Calculated properties

| crystal | symmetry | system | method | remark | result | measured |
|---|---|---|---|---|---|---|
| Al | Fm-3m | -1% uniaxial strain along [001] | DFT-PBEsol | - | electronic density of states near the Fermi level (within about 0.2 eV) 0.403 states/eV per atom; Fermi-surface average of vF 14.26 10⁵ m/s; polarization-averaged intraband plasma energy 12.39 eV; intraband plasma energy for polarisation parallel to the basal plane 12.44 eV; unscreened plasma frequency along c 12.29 eV; (ρλ)_avg over directions 5.085 10⁻¹⁶ Ω m² | unstrained Al (Fm-3m): plasma energy = 15.1 eV (Drude plasma energy), plasma energy = 14.98 eV, product of resistivity and mean free path = 7.6 10⁻¹⁶ Ω m² (single crystal, by Fuchs' model, residual resistivity against thickness) |
| θ-tantalum nitride | #187 | - | DFT-PBE | - | electronic density of states near the Fermi level (within about 0.2 eV) 0.035 states/eV per atom | - |
| TiWGe2Si2 | F222 | - | optB86b-vdW | - | electronic density of states near the Fermi level (within about 0.2 eV) 0.397 states/eV per atom | - |
| antiperovskite Ni3CdC | - | - | DFT-PBE | - | electronic density of states near the Fermi level (within about 0.2 eV) 0.814 states/eV per atom | - |
| YAg3 | #225 | cell parameters taken from YCd3 | DFT-PBE | - | electronic density of states near the Fermi level (within about 0.2 eV) 0.603 states/eV per atom; Fermi-surface average of vF 6.084 10⁵ m/s; polarization-averaged intraband plasma energy 5.317 eV; (ρλ)_avg over directions 12.26 10⁻¹⁶ Ω m² | - |
| NiPtAl | #107 | - | PW91 | - | electronic density of states near the Fermi level (within about 0.2 eV) 0.447 states/eV per atom; Fermi-surface average of vF 5.209 10⁵ m/s | - |
| Hf2Au | I4/mmm | - | WC | - | electronic density of states near the Fermi level (within about 0.2 eV) 0.364 states/eV per atom; Fermi-surface average of vF 4.939 10⁵ m/s | - |
| TaWN | P3m1 | - | DFT-PBE | - | electronic density of states near the Fermi level (within about 0.2 eV) 0.572 states/eV per atom; Fermi-surface average of vF 6.334 10⁵ m/s | - |
| LaAlGe (lanthanum aluminum germanide) | #109 | at a pressure of 1.5 GPa | DFT-PBE | doubtful | electronic density of states near the Fermi level (within about 0.2 eV) 0.154 states/eV per atom | - |
| AuAg2In | #164 | - | DFT-PBEsol | doubtful | electronic density of states near the Fermi level (within about 0.2 eV) 0.348 states/eV per atom; Fermi-surface average of vF 8.855 10⁵ m/s | - |
| CsCl-type LaZn | - | - | r²SCAN+SOC | - | electronic density of states near the Fermi level (within about 0.2 eV) 0.997 states/eV per atom; Fermi-surface average of vF 4.094 10⁵ m/s | - |
| B2 cobalt aluminide | - | [110] axis strained uniaxially by +1.5% | DFT (r2SCAN) | - | electronic density of states near the Fermi level (within about 0.2 eV) 0.356 states/eV per atom; polarization-averaged intraband plasma energy 3.780 eV; (ρλ)_avg over directions 19.84 10⁻¹⁶ Ω m²; E(ε) − E(0) 2.810 meV per atom; tension-positive uniaxial stress 5.177 GPa | - |